Computed values

compound  symmetry  system  functional  remark  result  observed
CaHgO2 (01-12) surface  R-3m  -  PET-MAD, on structures that it relaxed and DFT didn't  on (01−12), O next to Ca, H to O  energy barrier for H2O(ads) dissociation from a machine learning force field (MLFF), with structures optimised by the same model 0.63 eV; H2O dissociation TS energy from a machine-learning potential on structures it optimized -0.08 eV; E_ads(dissociated H2O, adjacent fragments, MLIP//MLIP) -0.44 eV  -
BaInSb  Pnma  -  r2SCAN+rVV10  -  ε_2 at 3 eV excluding the intraband (Drude) term 14; ε_2 at 5 eV excluding the intraband (Drude) term 6.4  -
Nb2RhIr  P4/mmm  -  r2SCAN meta-GGA  -  unscreened Drude plasma frequency ħω_p 7.68 eV; lowest plasmon energy 12.62 eV; solar absorptance of an opaque sample 35 %; T_vis of a 10 nm film 12 %; bandwidth of hyperbolic dispersion 0.00 eV; average imaginary part of the interband relative permittivity (800–2500 nm) 20  -
C11H13Br2N3Ni  P-1  -  HSE06 hybrid DFT  -  theoretical smallest direct band-gap energy E_g,dir 3.72 eV  -
B1 indium nitride  -  -  TM  doubtful: the gap is so narrow that the bands may be crossed or inverted  theoretical band gap E_g 0.03 eV  InN (P63mc): band gap 0.69 eV
F-43m AlAs(110)/Pm-3m SrTiO3(110) interface  -  -  r2SCAN+rVV10  -  work of separation (WoS) 1.67 J/m²; closest atomic contact across the interface 1.82 Å; interface dipole 1.64 eV  -
zinc cyanamide  P6_3/mmc  -  r2SCAN meta-GGA  -  mean atomic volume 10.6 Å3/atom  ZnCN2 (I-42d): volume 13.16 Å³/atom (293 K, diffraction)
MgLaAuGe2  I-4m2  -  r2SCAN meta-GGA  -  DOS near E_F (about ±0.2 eV) 0.473 states/eV per atom; Drude ħω_p (rms average over x, y and z) 3.527 eV; in-plane Drude plasma frequency 3.113 eV; directionally averaged resistivity–mean free path product 18.13 10⁻¹⁶ Ω m²; ρλ perpendicular to the c-axis 25.27 10⁻¹⁶ Ω m²; ρλ product along [001] 11.58 10⁻¹⁶ Ω m²  -
Er4NiGa12  Im-3m  -  r2SCAN meta-GGA  -  ε_2 at 0.5 eV excluding the intraband (Drude) term 132; ε_2 at 0.75 eV excluding the intraband (Drude) term 72; ε_2 at 1 eV excluding the intraband (Drude) term 60; ε_2 at 1.25 eV excluding the intraband (Drude) term 52; ε_2 at 1.5 eV excluding the intraband (Drude) term 38; ε_2 at 2 eV excluding the intraband (Drude) term 33  -
GePN3  Cc  temperature: 300  r2SCAN meta-GGA  -  c-axis phonon thermal conductivity κ_ph at room temperature (Boltzmann transport equation, r²SCAN meta-GGA) 57.50 W m-1 K-1  -
In2Al3P4Sb  R3m  +2% biaxial strain in the (11-20) plane  GFN1-xTB (tight binding)  -  mean atomic volume 24.2 Å3/atom  -
lutetium pyrogermanate  P-1  substitutional Sb impurity at the Ge site, site 2i at 0.23 0.94 0.35  r2SCAN with HSE06 band edges  -  (-/+) thermodynamic transition level above the valence band edge 3.72 eV; (-/+) thermodynamic transition level below the conduction band edge 1.58 eV  -
Sr4Mg4SiGe3  Pm  -  DFT (PBEsol)  -  E_form -0.53 eV per atom  -
HfNbSe4  C2/m  -  r2SCAN+rVV10  metallic, and in good metals electrons carry most of the heat  K/G 1.39; compressional wave velocity 3.33 km/s; transverse sound velocity 2.02 km/s; average sound velocity 2.23 km/s; Debye characteristic temperature 232 K; glass limit of κ_lat 0.50 W m-1 K-1  -
Ba2SiS4  Ama2  on the lattice of Sr2SiS4  r2SCAN meta-GGA  -  lowest ω_opt(Γ) (< 0 if imaginary) 40.74 cm-1  -
LaYFe2CGe2  Cm  -  optB88-vdW  doubtful: it includes the strain energy of another functional's geometry  E_form -0.63 eV per atom  -